Computed values

With PBEsol+DMFT at 1200 K, we obtain for CoTeO3 (Pnma) (double counting: following, kelvin: 1200) a proportion of states on the magnetic ions at the poorer edge of the DMFT band gap, defined as 0 if the gap is absent or set by a broad band of 44 %.
With r²SCAN+rVV10, we obtain for orthorhombic ZnCrO4 (zinc chromium oxide) (No. 63) a formation energy of -1.8 eV per atom.
Calculations on rhombohedral CsBaBr3 (cesium barium bromide) (No. 148) with the Bethe-Salpeter equation (on r²SCAN's bands) yield a BSE binding energy of the lowest singlet exciton of 0.983 eV, an energy separation from S1 to the first bright excitonic state of 17 meV and an offset above S1 of the lowest singlet exciton that is not optically dark of 17 meV.
Calculations on monoclinic La2PdGe6 (lanthanum palladium germanide) (No. 8) with r2SCAN yield a ρ_calc of 6.78 g/cc, a formation energy ΔEcp relative to the most competing phases of 61 meV/atom, a cohesive energy of 4.51 eV per atom and a N(EF) of 0.26 per eV per atom. When La2PdGe6 (La2AlGe6 type, C2/m) is measured, the density is 7.09 g/cm³ (single crystal, X-ray density, single-crystal X-ray diffraction).
With PBE, we obtain for B32 AlLi (under biaxial strain of +1% in the (001) plane) a ρλ perpendicular to the c-axis of 29.85 10⁻¹⁶ Ω m², a ρλ product along [001] of 41.72 10⁻¹⁶ Ω m², a total energy per atom referenced to zero strain of 0.473 meV/atom and an average in-plane normal stress (+ tensile, − compressive) of 0.511 GPa.
With HSE06, we obtain for hexagonal LiBeP (lithium beryllium phosphide) (No. 187) a cell volume per atom of 15 Å^3/atom. As measured, LiBeP (P4/nmm) has a volume of 13.15 Å³/atom (diffraction).
Calculations on trigonal Li2ZnSe2 (lithium zinc selenide) (No. 156) with r²SCAN+rVV10 yield a computed band gap of 2.0 eV.
With r²SCAN, from the Fermi surface, we obtain for BaNiS2 (P4/nmm) an average unscreened plasma frequency of 1.47 eV.
With r2SCAN, we obtain for NaS4I (I41/amd) a ρ_calc of 2.622 g/cc, an average nearest-neighbour interatomic distance of 2.359 Å and a length of lattice vector a of 6.180 Å.
With r²SCAN+rVV10, we obtain for monoclinic Li3B2Cl9 (No. 4) a formation energy of -1.5 eV per atom.
With r2SCAN, we obtain for rhombohedral CaTaN2 (calcium tantalum nitride) (No. 166) a formation energy of -1.4 eV per atom. Experiment gives CaTaN2 (R-3m) a formation enthalpy of -643.7 kJ/mol (powder, high-temperature oxide melt drop solution calorimetry).
Calculations on cubic MgPd2In intermetallic (No. 225) with PBE yield a ρ_calc of 8.55 g/cc, a formation energy ΔEcp relative to the most competing phases of -49 meV/atom, a cohesive energy of 3.47 eV per atom and a N(EF) of 0.38 per eV per atom.